Computed values

According to r2SCAN, BeHg₄Se₃Te₂ (No. 44) has a density of 7.431 g/cm³, a mean distance to the nearest neighbour of 2.628 Å, a lattice constant a of 4.286 Å, a lattice constant b of 4.326 Å, a lattice constant c of 31.42 Å and a mean distance from the Hg site to its 4 nearest neighbours of 2.728 Å.
According to r2SCAN, CsKC₂ (No. 62) has an energy above hull of 189 meV/atom, a cohesive energy of 4.05 eV/atom and a density of 2.99 g/cm³.
According to r2SCAN, niobium gallium carbide (Nb₂GaC) (No. 160) has a field gradient Vzz (Ga) of -13.5 ×10²¹ V/m², a field gradient's asymmetry (Ga) of 0.00, a quadrupole coupling size (Ga) of 55.7 MHz, a highest NQR line (Ga) of 27.9 MHz, a field gradient Vzz (C) of 0.18 ×10²¹ V/m² and a field gradient's asymmetry (C) of 0.00.
According to DD-RSH-CAM, diamond cubic Si (Fd-3m) has a theoretical band gap of 1.08 eV. In experiments on it, the band gap is 1.12 eV (diamond cubic, 300 K, absorptance spectroscopy with Tauc analysis).
According to PBEsol+DMFT, Heusler Ni₂FeAl has a largest lasting moment of a d shell in the paramagnet of 2.424 μB and a largest instantaneous moment of a d shell of 2.649 μB.
At the TM level, CsTlVF₂Br₄ (No. 119) shows a largest spin moment on one atom of 0.920 μB.
At the r²SCAN+rVV10 level, BaLaAgTe₂S (No. 63) shows a rms displacement along one axis at 0 K (Ag) of 0.048 Å, a rms displacement along one axis at 0 K (Ba) of 0.041 Å, a rms displacement along one axis at 0 K (La) of 0.037 Å, a rms displacement along one axis at 0 K (Te) of 0.040 Å and a rms displacement along one axis at 0 K (S) of 0.054 Å.
According to r²SCAN+rVV10 with HSE06 band edges, As on Se's site in CdSe (P63mc) (site 2a at 0 0 0.19) (remark: further charges may be stable) has a transition level above valence band (0/-1) of 0.81 eV and a transition level below conduction band (0/-1) of 0.74 eV.
At the r²SCAN + spin-orbit coupling level, La₂GeI₂ (No. 164) (remark: The undoped crystal's own electrons and holes change the coefficient by 10 μV/K or more up to 10¹⁹ per cm³ at 600 K and up to 10²⁰ at 900 K, and the second set's often at heavier doping and lower temperature too. Those values, of which some even have their sign reversed, hang on the gap, and on giving electrons and holes the same relaxation time. r2SCAN usually makes a gap too narrow. HSE06 gives these bands a gap of 0.55 eV) shows a undoped Seebeck coefficient (a, 300 K) of -461 μV/K, a undoped Seebeck coefficient (a, 600 K) of -262 μV/K, a undoped Seebeck coefficient (a, 900 K) of -207 μV/K, a undoped Seebeck coefficient (c, 300 K) of -842 μV/K, a undoped Seebeck coefficient (c, 600 K) of -470 μV/K and a undoped Seebeck coefficient (c, 900 K) of -325 μV/K.
According to r²SCAN+rVV10 with HSE06 band edges, Ga₂O₃(011̄2) [R3̄c] on a ZrO₂(110) [Fm3̄m] substrate has a valence offset (film less substrate) of -0.66 eV and a conduction offset (film less substrate) of -1.02 eV. Experimentally, the interface of Ga2O3 with ZrO2 has a valence band offset of 0.3 eV (ZrO2's edge is the higher, Ga2O3 is beta phase). Experimentally, the interface of ZrO2 with Ga2O3 (β) has a conduction band offset of 1.2 eV (in size, (-201) face, ZrO2 by ALD).
According to r2SCAN, Sr₂Rh₃CuAs₄ (No. 115) has a states at the Fermi level per eV per atom of its element (Sr 4d) of 0.33, a states at the Fermi level per eV per atom of its element (Rh 4d) of 0.75, a states at the Fermi level per eV per atom of its element (Cu 3d) of 0.20, a states at the Fermi level per eV per atom of its element (As 4s) of 0.061 and a states at the Fermi level per eV per atom of its element (As 4p) of 0.43.
According to SevenNet-l3i5+D3(BJ) (machine-learned potential), C₂₀H₁₄N₂O₈ (No. 2) (at 8 GPa) has a lowest optical phonon at the zone centre (negative if imaginary) of 77.23 cm⁻¹.
According to r2SCAN, Sr₂ZnO₃ (No. 71) has a bulk over shear modulus of 1.98, a longitudinal sound speed of 5.67 km/s, a transverse sound speed of 3.11 km/s, a mean sound speed of 3.47 km/s, a Debye temperature of 420 K and a minimum lattice thermal conductivity of 1.1 W/(m K).
At the r²SCAN+U level, Tl₂MnF₆ (No. 225) shows a largest spin moment within a sphere of 2.49 μB.
At the r2SCAN level, Pd6SnSbTe (I4mm) shows a reflectance (450 nm) of 60 %, a reflectance (550 nm) of 64 %, a reflectance (633 nm) of 67 % and a reflectance (650 nm) of 67 %.
According to r2SCAN, CaNi₈In₃ (No. 160) has a states at the Fermi level of 0.83 per eV per atom.
According to HSE06, Ba₃SrTi₄O₁₀ (No. 139) has a volume of 14.0 Å³/atom.
According to r2SCAN, orthorhombic arsenic pentoxide has a largest shear thickness coupling k2 of 0.1 %, a largest clamped film e31f of 0.12 C/m² and a largest harvesting figure of 0.15 GPa.
According to r²SCAN+rVV10, KCu₂OsBr₈ (No. 2) has a sizes of spin moments (with spin-orbit coupling, Cu) of 0.27 μB and a sizes of spin moments (with spin-orbit coupling, Os) of 1.14 μB.
At the r²SCAN+rVV10 level, TiSnS₂ (No. 156) shows a field gradient Vzz (Ti) of -2.57 ×10²¹ V/m², a field gradient's asymmetry (Ti) of 0.00, a quadrupole coupling size (Ti) of 15.4 MHz, a highest NQR line (Ti) of 3.29 MHz, a field gradient Vzz (Sn) of 17.3 ×10²¹ V/m² and a field gradient's asymmetry (Sn) of 0.00.
At the r2SCAN level, La₅PdZn₄ (No. 123) shows a reflectance (450 nm) of 59 %, a reflectance (550 nm) of 58 %, a reflectance (633 nm) of 57 % and a reflectance (650 nm) of 57 %.
According to r2SCAN, Sr₃SeO₆ (No. 14) has a rms displacement at 298 K (O, a) of 0.103 Å, a rms displacement at 298 K (O, b) of 0.103 Å and a rms displacement at 298 K (O, c) of 0.104 Å.
According to r2SCAN, Fe₂Pt (No. 12) has a site moments (Pt) of 0.45 μB.
According to r2SCAN, the (101̄4) face of aluminum selenate (Al₂(SeO₄)₃) (No. 148) (top layer O, then O and AlO) has a surface energy of 0.61 J/m2.